Within r2SCAN, Ca3Ge3Si in C2/m, monoclinic is found to have a calculated band-gap energy of 0.00 eV.
NaIn2PaBr8 in P2/m was studied in HSE06, where its calculated band-gap energy equals 1.32 eV.
Within DD-r2SCANH, Be2B2O5 in C2, monoclinic is found to have a calculated band-gap energy of 11.06 eV.
Within MS1, OsPd8 intermetallic in I4/mmm, tetragonal is found to have a calculated band-gap energy of 0.00 eV.
Sr2Pt4AgZn3 intermetallic in P-4m2, tetragonal was studied in r2SCAN, where its calculated band-gap energy equals 0.00 eV.
Within r2SCAN, the cerium rhodium germanide CeRh6Ge4 in P-6m2, hexagonal is found to have a calculated band-gap energy of 0.00 eV.
Within PBEsol, InSnBi in I41md is found to have a calculated band-gap energy of 0.00 eV.
Within rSCAN, the cesium gold phosphide CsAu2P in I4_1/amd, tetragonal is found to have a calculated band-gap energy of 1.17 eV.
the cesium bismuth copper sulfide CsBi2CuS4 in Cmc2_1, orthorhombic was studied in HSE06, where its calculated band-gap energy equals 1.27 eV.
Within r2SCAN+rVV10, Au6Sn7Si3P12 in Cmm2, orthorhombic is found to have a calculated band-gap energy of 0.42 eV.
Within HSE06+D3, C4H4N6O5 in P2_1/c, monoclinic is found to have a calculated band-gap energy of 2.44 eV. In the lab, it shows an optical gap of 2.45 eV (295 K, optical absorption edge).
Within HISS, the (10-10) facet of strontium magnesium sulfide Sr2MgS3 in P-3m1, trigonal (3.5 Å film) is found to have a calculated band-gap energy of 1.88 eV.
Within HSE06, the strontium magnesium rhodium oxide Sr2MgRhO6 in I4/m, tetragonal is found to have a calculated band-gap energy of 1.12 eV.
the yttrium antimonide Y5Sb3 in Pnma, orthorhombic was studied in r2SCAN+rVV10, where its calculated band-gap energy equals 0.00 eV.
Within r2SCAN, the europium osmium rhodium silicide EuOsRhSi2 in I-4m2, tetragonal is found to have a calculated band-gap energy of 0.00 eV.
CrCo5Ir6 intermetallic in Immm, orthorhombic was studied in r2SCAN, where its calculated band-gap energy equals 0.00 eV.
HfRe2 intermetallic in P6_3/mmc, hexagonal was studied in r2SCAN, where its calculated band-gap energy equals 0.00 eV. In the lab, it shows a band gap of 0 eV (C14, a metal, no gap).
Within HSE06, Cs2IrBrCl5 in I4mm, tetragonal is found to have a calculated band-gap energy of 1.29 eV.
Within DD-r2SCANH, calcite-type MgCO3 is found to have a calculated band-gap energy of 9.73 eV.
Within PBEsol, HgSb2S2Cl2 in C2/m, monoclinic is found to have a calculated band-gap energy of 0.87 eV.
Within HSE06, CuIn3P2Se2 in P-4m2 is found to have a calculated band-gap energy of 0.90 eV.
Within r2SCAN, the calcium lead oxide Ca3PbO5 in P-43m, cubic is found to have a calculated band-gap energy of 0.79 eV.
Within r2SCAN+rVV10, C17H19NO2S in Cc, monoclinic is found to have a calculated band-gap energy of 3.14 eV.
K2CeU2Se6 in C2/m was studied in r2SCAN+rVV10, where its calculated band-gap energy equals 0.09 eV.